Crystal & Symmetry & Case & Functional & Remark & Result & measured \\
\hline
Pt2NiFe3 & C2/m & - & r2SCAN meta-GGA & - & magnetization M 1.75 μB/atom & - \\
TaTiVB3 & Imm2 & - & PET-OMat-S (machine-learned potential) & - & bulk modulus 220 GPa & - \\
VCN2F & Cmcm & - & r2SCAN+rVV10 shifted to the HSE06 gap & - & a-axis refractive index at 589 nm 2.11; index of refraction for b-polarized light (589 nm) 2.65; n (E ∥ c, λ = 589 nm) 2.72 & - \\
CsC4O3N2H4I & P-1 & - & r2SCAN meta-GGA & - & number of 2p electrons per nitrogen atom in filled states 3.5; DOS-weighted average of E − E_VBM over occupied N 2p states -6.37 eV; number of 1s electrons per hydrogen atom in filled states 0.6; DOS-weighted average of E − E_VBM over occupied H 1s states -7.14 eV; number of 5p electrons per iodine atom in filled states 5.7; DOS-weighted average of E − E_VBM over occupied I 5p states -0.35 eV & - \\
TiFeNiAl & F-43m & +4.5% biaxial strain in the (001) plane & PET-OMat-S (machine-learned potential) & without LO-TO splitting & highest Γ-point phonon frequency 357 cm-1 & - \\
NbO & Pm-3m & +3% biaxial strain in the (110) plane & DFT-LDA & - & average volume per atom 12.5 Å³/atom & unstrained NbO (Pm-3m): volume 12.44 Å³/atom (diffraction) \\
B6PAs3Sb2 & P3m1 & - & DFT (PBEsol) & - & θD from elastic constants 607.6 K & - \\
Ga3In3Sb2P4 & Cm & (001)-plane biaxial strain: +1.6% & r2SCAN meta-GGA & - & maximum first-shell bond length around antimony 2.843 Å; ε⊥ (normal to the (001) plane) -1.248 % & - \\